r²SCAN+rVV10 run on magnesium oxide (100)/cuprous chromite (1-102) interface finished: work of separation = 1.88 J/m², shortest distance across = 1.98 Å, interface dipole = -1.36 eV
r2SCAN meta-GGA run on β-Si3N4 (P63/m), C on Si's site next to P on Si's site finished: metastable transition level above valence band (-1/-2) = 3.85 eV, metastable transition level above valence band (-2/-3) = 3.92 eV
r²SCAN shifted to the HSE06 gap run on monoclinic Zn3OF4 (Cc, No. 9) finished: onset of direct absorption at 1 per μm = 4.05 eV, theoretical onset above band gap = 0.17 eV, onset of direct absorption at 10 per μm = 6.32 eV, direct absorption at 589 nm = 0.00 per μm, efficiency of an ideal solar cell 0.5 μm thick by direct absorption = 0.0 %
r²SCAN+rVV10 run on C18H17BrN2O2 (P21) finished: electron density of states mass = 5.0 m_e, effective density of conduction states at 300 K = 2.8e+20 per cm³, distance to the next conduction band = 0.00 eV, hole mass = 9.7 m_e, hole density of states mass = 6.2 m_e, effective density of valence states at 300 K = 3.9e+20 per cm³
r²SCAN with HSE06 band edges run on monoclinic TbHo3S6 (P2_1/m, No. 11), Mg at the Tb position, in the growth limit that most favours this defect (remark: further charges may be stable) finished: formation energy with Fermi level in mid gap = 1.08 eV
r²SCAN with HSE06 band edges run on AgCoO2 (P63/mmc), Co vacancy finished: transition level above valence band (-2/-3) = 2.13 eV, transition level below conduction band (-2/-3) = 0.63 eV
r2SCAN meta-GGA run on orthorhombic Y3Ir2Ge3 (Cmcm, No. 63) finished: interband ε2 (0.5 eV) = 39, interband ε2 (0.75 eV) = 35, interband ε2 (1 eV) = 21, interband ε2 (1.25 eV) = 20, interband ε2 (1.5 eV) = 18, interband ε2 (2 eV) = 13
r²SCAN+rVV10 run on monoclinic CdSbP (C2, No. 5), at a temperature of 300 K finished: median free path (heat carriers) = 56 nm, median speed (heat carriers) = 1.9 km/s, median lifetime (heat carriers) = 27 ps
r2SCAN meta-GGA run on rhombohedral Nd(HCO2)3 (R3m, No. 160) finished: strongest infrared line = 1598 cm-1, strongest infrared line's intensity = 4089 km/mol, total infrared intensity = 7258 km/mol, highest polar longitudinal frequency = 3041 cm-1
vdW-DF3-opt1 run on orthorhombic Pd5P (Cmme, No. 67) finished: volume = 14.6 Å³ per atom
PBEsol+SOC run on tetragonal V3Nb5 (P4/mmm, No. 123), at the lattice parameters of V3Mo5 finished: density of states within about 0.2 eV of the Fermi level = 1.480 states/eV per atom
r²SCAN+rVV10 run on C36H30N4 (P-1) finished: elastic constant (C45) = 1.1 GPa, elastic constant (C46) = -0.1 GPa, elastic constant (C56) = 0.3 GPa
r2SCAN meta-GGA run on trigonal Sc4N3H3 (P-3m1, No. 164) finished: bulk modulus = 139 GPa
r2SCAN meta-GGA run on Ca3Si2O6(OH)2·2H2O (Cc) finished: bulk modulus = 76 GPa
r2SCAN meta-GGA run on Ni13Ga5 (C2/m) finished: states at the Fermi level per eV per atom of its element (Ni 3d) = 0.79, states at the Fermi level per eV per atom of its element (Ga 4s) = 0.053, states at the Fermi level per eV per atom of its element (Ga 4p) = 0.13
DFT-LDA run on cubic MgAgPdZn (F-43m, No. 216), at the lattice parameters of MgRhPdZn finished: density of states within about 0.2 eV of the Fermi level = 0.307 states/eV per atom, mean Fermi velocity = 11.25 10⁵ m/s
r²SCAN+rVV10 run on triclinic C16H18O4 (P-1, No. 2) finished: energy above hull = 186 meV/atom, cohesive energy = 4.89 eV/atom, density = 1.54 g/cm³
r2SCAN meta-GGA run on orthorhombic YCoAl (Pnma, No. 62) finished: bulk modulus = 82 GPa
r²SCAN+rVV10 run on triclinic CeSe4Br6 (P-1, No. 2) finished: hole mass (at 2° from c) = 1.1 m_e, hole mass (at 3° from the normal to the ac plane) = 4.7 m_e, hole mass (at 11° from a) = 7.9 m_e
r²SCAN+rVV10 with HSE06 band edges run on triclinic SbPS4 (P-1, No. 2), S on the Sb site, Wyck. 2i, x/a = 0.14, y/b = 0.98, z/c = 0.34 finished: unpaired electrons (charge +1) = 0.00, unpaired electrons (charge 0) = 1, unpaired electrons (charge -1) = 0.00
r²SCAN+rVV10 run on Rb2Al2Sb3 (C2/m), at 300 K finished: cubic forces at classical thermal displacements percent of harmonic = 24, four phonon percent of heat carrying phonons scattering = 14, tunnelling percent of conductivity = 21
HSE06 hybrid DFT run on triclinic Ca2AgWO6 (P1, No. 1) finished: theoretical band gap = 1.85 eV
r2SCAN meta-GGA run on Tl2MnSnTe4 (I-42m), -2% biaxial strain in the (001) plane finished: volume = 32.3 Å³ per atom; vs experiment: unstrained Tl2MnSnTe4 (I-42m): volume 31.72 Å³/atom (175 K, diffraction)
r²SCAN + SOC run on monoclinic Y2Cl3 (C2/m, No. 12), holes (remark: The undoped crystal's own electrons and holes change the coefficient by 10 μV/K or more up to 10¹⁸ per cm³ at 600 K and up to 10²⁰ at 900 K, and the second set's often at heavier doping and lower temperature too. Those values, of which some even have their sign reversed, hang on the gap, and on giving electrons and holes the same relaxation time. r2SCAN usually makes a gap too narrow. HSE06 gives these bands a gap of 1.22 eV) finished: Seebeck coefficient at 900 K (doping 1e+18 per cm³) = -300 μV/K, Seebeck coefficient at 900 K (doping 1e+19 per cm³) = 30 μV/K, Seebeck coefficient at 900 K (doping 1e+20 per cm³) = 354 μV/K, Seebeck coefficient at 900 K (doping 1e+21 per cm³) = 164 μV/K